| crystal | symmetry | system | measured | functional | remark | result |
|---|---|---|---|---|---|---|
| Ti4GaGe7 | I-4m2 | - | - | r2SCAN meta-GGA | - | calculated band gap 0.00 eV |
| fluorite-type Sn2Pt | Fm-3m | - | - | r2SCAN meta-GGA | - | resistivity rise at 300 K 0.34 % per K; resistivity at 77 K 2.4 μΩ cm; resistivity of 8nm wire along best of three axes at 300 K 23 μΩ cm; current weighted mean free path at 300 K 14 nm; Drude lifetime at 300 K 12 fs; electronic thermal conductivity by Wiedemann Franz at 300 K 63 W/(m K) |
| TiGe2C3 | P63mc | - | - | DD-r2SCANH | - | calculated smallest direct gap 2.422 eV |
| Ca2O2Br3 | C2/m | - | - | r2SCAN+rVV10 | - | mean on site force constant (Ca) 90 N/m; mean on site force constant (O) 261 N/m; mean on site force constant (Br) 53 N/m |
| GaGeO3 | P-31m | -3.6% axial strain in the [11-20] direction | - | HSE06 hybrid DFT | - | calculated smallest direct gap 4.243 eV |
| InLaS3 | Pnma | In_{S}, growth environment most conducive to this defect, lattice site 4c (0.35, 0.25, 0.51) | - | r2SCAN with HSE06 band edges | further charges may be stable | formation energy with Fermi level at valence band top (charge +3) -1.04 eV; formation energy with Fermi level at valence band top (charge +2) 0.06 eV; formation energy with Fermi level at valence band top (charge +1) 1.51 eV; formation energy with Fermi level at valence band top (charge 0) 2.96 eV; formation energy with Fermi level at valence band top (charge -1) 4.50 eV; formation energy with Fermi level at valence band top (charge -3) 8.99 eV |
| NaMnBrCl2 | Cmcm | - | - | HSE06 hybrid DFT | - | calculated band gap 4.80 eV |
| ZnGaInO4 | P2/m | V_{Zn}–V_{O}, ordered alloy | - | HSE06 hybrid DFT | - | binding energy (positive if they attract) (Fermi level at mid-gap) 1.97 eV; binding energy (positive if they attract) (Fermi level at the conduction band's bottom) 1.06 eV |
| In2Sc2C | P-3m1 | - | - | r2SCAN+rVV10 | - | bulk modulus 85 GPa |
| CrPbNaF6 | P-31c | - | - | r2SCAN+U | - | mean electron effective mass 2.40 m_e |
| FeTa2TeS5 | Cm | - | - | SevenNet-0 (machine-learned potential) | doubtful: it includes the strain energy of another functional's geometry | formation energy -0.68 eV/atom |
| Zn5CaO6 | C222 | - | - | r2SCAN meta-GGA | without LO-TO splitting | highest zone-center phonon frequency 552 cm-1 |
| VCu4O4 | P21/m | - | - | HSE06 hybrid DFT | - | calculated least direct gap 2.16 eV; density 6.09 g/cm³ |
| SnW2S6 | P3m1 | - | - | r2SCAN+D3(BJ) | - | density of states within about 0.2 eV of the Fermi level 0.044 states/eV per atom |
| AlBS3 | Cmc21 | - | - | r2SCAN+rVV10 | - | mean electron effective mass 0.48 m_e |
| Cs2NaInCl6 | Fm-3m | - | optical gap 4.9 eV (powder, UV-vis absorption) | HSE06 hybrid DFT | - | calculated smallest direct gap 4.516 eV |
| CuPt-ordered Ga2AsP | R3m | - | - | AMSET without the carriers' screening of phonons (r2SCAN's bands fitted to HSE06's, with spin-orbit coupling) | - | mobility of holes at 600 K by AMSET 110 cm²/(V s); peak power factor with holes at 600 K by AMSET 31.8 μW/(cm K²); Seebeck coefficient with 10¹⁹ holes per cm³ at 600 K by AMSET 339 μV/K; peak figure of merit with holes at 600 K for an assumed lattice 0.81; mobility of holes at 600 K by AMSET along the second-best axis 141 cm²/(V s); rate at which polar phonons scatter holes in the pure crystal at 600 K 32.4 per ps |
| CS14 | R-3m | P = 4.5 GPa | CS14 (R-3m) at ambient pressure: volume 25.30 Å³/atom (diffraction) | HSE06+D3 | - | volume 21.0 Å³/atom |
| BiPd9Fe2 | I4/mmm | P = 10 GPa | - | r2SCAN meta-GGA | not the ground state | density of states within about 0.4 eV of the Fermi level 0.613 states/eV per atom; spin polarisation near the Fermi level -41.00 %; largest spin moment on one atom 3.588 μB |
| Cu4Sc3Y | P4/mmm | Ta_{Sc} (site 3 of 3), 1 out of 12 | - | r2SCAN+SOC | doubtful: the average over energy may be far from the value at the Fermi level itself, and can even change the other way | density of states within about 0.4 eV of the Fermi level 0.704 states/eV per atom |
| Ga2RuCa | R-3m | - | - | r2SCAN meta-GGA | - | formation energy -0.40 eV/atom |
| IrCo2 | C2/m | - | - | r2SCAN meta-GGA | - | net magnetic moment 1.62 μB/atom |
| YKF4 | P31 | - | - | r2SCAN meta-GGA | - | bulk modulus 55 GPa |
| Nb2B | I4/mcm | - | - | r2SCAN meta-GGA | - | bulk modulus 230 GPa |
| epsilon-Ag3Sn | Pmmn | - | - | PET-OMAD-S (machine-learned potential) | without LO-TO splitting | highest zone-center phonon frequency 156 cm-1 |
| Mn5Si3-type Zr5Si3 | - | Bi in dilute solid solution | - | r2SCAN meta-GGA | it replaces Si | heat of solution at saturation 0.56 eV; change of volume 11.8 Å³ per solute atom |
| Sn4Ni4Sr3 | Immm | - | - | r2SCAN meta-GGA | - | states at the Fermi level 0.66 per eV per atom |
| C16H12N8S2 | P-1 | - | - | r2SCAN+rVV10 | - | distance to the next valence band 0.53 eV |
| NbPdS3 | Pmc21 | - | - | r2SCAN+rVV10 | - | volume 19.0 Å³/atom |
| Ga6In2As7Sb | Cm | - | - | r2SCAN meta-GGA | - | calculated band gap 0.39 eV |
| SnAlFe2 | P-3m1 | - | - | r2SCAN meta-GGA | - | density 6.62 g/cm³; energy above competing phases 58 meV/atom; cohesive energy 4.16 eV/atom |
| ScCdNi4 | F-43m | -2% uniaxial strain along [001] | - | r2SCAN meta-GGA | - | lowest optical phonon at the zone centre (negative if imaginary) 134.1 cm⁻¹ |